compound & space group & case & method & remark & result & observed \\
\hline
CuPSe & Pnma & - & r2SCAN & - & CV at 50 K 19.5 J/(mol K); CV at 100 K 42.6 J/(mol K); CV at 200 K 62.1 J/(mol K); CV at 298 K 68.4 J/(mol K); CV at 600 K 73.2 J/(mol K); CV at 1000 K 74.1 J/(mol K) & - \\
glassy Si27.3La14.7O20.3N37.7 & - & - & r²SCAN+rVV10 & a learned potential made the glass & phonon entropy at 300 K 1.96 k_B per atom; zero-point vibrational energy 90.0 meV atom⁻¹ & - \\
lanthanum nickel silicide (LaNiSi) & I41md & - & r2SCAN & - & superconducting gap Δ 0.84 meV; superconducting gap spread 30 %; superconducting London penetration depth 97 nm; superconducting coherence length 36 nm; γ (with electron-phonon mass enhancement) 11 mJ/(K² mol of formula units); N(EF) for both spins 0.87 per eV per atom & Sommerfeld coefficient 8.88 mJ/(mol K²) (from the normal-state heat capacity, on a polycrystal) \\
glassy Hf30.6Si7.7O32.1N29.6 & - & - & r²SCAN+rVV10 & a learned potential made the glass & phonon entropy at 300 K 2.31 k_B per atom; zero-point vibrational energy 75.6 meV atom⁻¹ & - \\
intermetallic BaPdInGa & R3m & - & r2SCAN & - & energy above the ground-state hull 100 meV atom⁻¹; E_coh 3.45 eV per atom; total DOS at the Fermi energy 0.76 per eV per atom; bare Sommerfeld coefficient 7.16 mJ/(mol K²); density ρ 6.58 g/cm^3 & - \\
intermetallic Sr3Mg4In2 & C2/m & - & r2SCAN & - & energy above the ground-state hull 62 meV atom⁻¹; E_coh 2.15 eV per atom; total DOS at the Fermi energy 0.48 per eV per atom; bare Sommerfeld coefficient 10.26 mJ/(mol K²); density ρ 3.47 g/cm^3 & - \\
europium copper phosphide (EuCuP) & P63/mmc & - & r2SCAN & - & phonon entropy at 50 K 11.4 J/(mol K); phonon entropy at 100 K 36.6 J/(mol K); phonon entropy at 200 K 76.8 J/(mol K); phonon entropy at 298 K 104.1 J/(mol K); phonon entropy at 600 K 154.5 J/(mol K); phonon entropy at 1000 K 192.3 J/(mol K) & - \\
filled Re3B-type V3PN & - & element: V & r²SCAN, harmonic & - & band-edge frequency ratio f_upper/f_lower of the first phononic bandgap calculated with r2SCAN (1 if no gap exists) 1.07; r2SCAN zero-point vibrational energy 59.8 meV atom⁻¹; harmonic vibrational entropy at 298 K from r2SCAN 99.0 J/(mol K); mean vibration frequency of vanadium atoms with the r²SCAN meta-GGA 238 cm^-1; vanadium mean force constant ⟨F⟩ calculated with r2SCAN 198 N/m; square root of the one-axis MSD of vanadium atoms at 0 K calculated with the r²SCAN functional 0.0403 Å & - \\